First-principles data

HfRuTi2N4 (P4mm)
functional: DFT (PBEsol)
density of states within about 0.2 eV of the Fermi level: 0.527 states/eV per atom

sudburyite (PdSb) (P63/mmc), +3% biaxial strain in the (0001) plane, other dimensions held
functional: DFT (PBEsol)
density of states within about 0.2 eV of the Fermi level: 0.507 states/eV per atom
mean Fermi velocity: 7.515 10⁵ m/s
Drude plasma energy (mean over directions): 6.580 eV
Drude plasma energy (in the basal plane): 6.720 eV
Drude plasma energy (along c): 6.291 eV
resistivity times mean free path, ρλ (mean over directions): 10.08 10⁻¹⁶ Ω m²

AlMo (Cmmm)
functional: DFT (PBEsol)
density of states within about 0.2 eV of the Fermi level: 0.555 states/eV per atom
mean Fermi velocity: 6.303 10⁵ m/s
Drude plasma energy (mean over directions): 7.024 eV
resistivity times mean free path, ρλ (mean over directions): 7.402 10⁻¹⁶ Ω m²

gamma-titanium aluminide (P4/mmm), +1% strain applied along the [110] axis
functional: DFT-LDA
density of states within about 0.2 eV of the Fermi level: 0.889 states/eV per atom
mean Fermi velocity: 3.772 10⁵ m/s
Drude plasma energy (mean over directions): 4.988 eV
resistivity times mean free path, ρλ (mean over directions): 8.519 10⁻¹⁶ Ω m²
energy relative to the unstrained cell: 0.551 meV/atom
uniaxial stress, positive in tension: 1.135 GPa

tetragonal AgLaSb2 (P4/nmm), at 4 gigapascals
functional: DFT (PBEsol)
remark: doubtful
density of states within about 0.2 eV of the Fermi level: 0.274 states/eV per atom

Zr3Ga2 (P4/mbm), (100) surface, 7.3 Å film
functional: DFT (r2SCAN)
density of states within about 0.2 eV of the Fermi level: 1.314 states/eV per atom

monoclinic Al2CoNi(100) (P21), film 4.6 angstroms in thickness
functional: DFT (PBEsol)
density of states within about 0.2 eV of the Fermi level: 0.834 states/eV per atom

hexagonal GaTi2(10-10) (P63/mmc), film 15.5 angstroms in thickness
functional: DFT (PBEsol)
density of states within about 0.2 eV of the Fermi level: 1.413 states/eV per atom

hexagonal titanium (Ti) (P6/mmm)
functional: DFT (PBEsol)
density of states within about 0.2 eV of the Fermi level: 0.949 states/eV per atom
mean Fermi velocity: 2.322 10⁵ m/s
shear modulus (Hill average): 63.68 GPa
Young's modulus (Hill average): 162.3 GPa
elastic constant C11: 205.1 GPa
elastic constant C12: 88.54 GPa
experiment: shear modulus 60 GPa (polycrystal, resonant ultrasound), Young's modulus 152 GPa (polycrystal, resonant ultrasound), C11 178.9 GPa (300 K, measured polycrystal stiffness), C12 90.2 GPa (300 K, measured polycrystal stiffness)

rhombohedral Ga2PSb (R-3m)
functional: DFT-LDA
density of states within about 0.2 eV of the Fermi level: 0.419 states/eV per atom
mean Fermi velocity: 9.612 10⁵ m/s

vacancy-ordered double perovskite Rb2WCl6 (Fm-3m)
functional: DFT-LDA
density of states within about 0.2 eV of the Fermi level: 0.946 states/eV per atom

NiZn, thin film exposing the (110) face, t ≈ 8 Å, outermost Zn atoms replaced with Mn
functional: BLYP
density of states within about 0.2 eV of the Fermi level: 0.598 states/eV per atom
spin polarisation near the Fermi level: -20.86 %
largest spin moment on one atom: 3.944 μB

Mo3NbN4 (P4/mmm), on the lattice of Ti3NbN4
functional: PW91
density of states within about 0.2 eV of the Fermi level: 0.641 states/eV per atom

cubic Cu2HfIn (Fm-3m)
functional: AM05
density of states within about 0.2 eV of the Fermi level: 0.317 states/eV per atom
mean Fermi velocity: 7.397 10⁵ m/s

B2 AuY
functional: DFT (r2SCAN)
density of states within about 0.2 eV of the Fermi level: 0.524 states/eV per atom
mean Fermi velocity: 6.874 10⁵ m/s
Drude plasma energy (mean over directions): 5.530 eV
resistivity times mean free path, ρλ (mean over directions): 12.21 10⁻¹⁶ Ω m²

hexagonal HfN2Ti (P-6m2)
functional: DFT-LDA
density of states within about 0.2 eV of the Fermi level: 0.253 states/eV per atom
mean Fermi velocity: 5.258 10⁵ m/s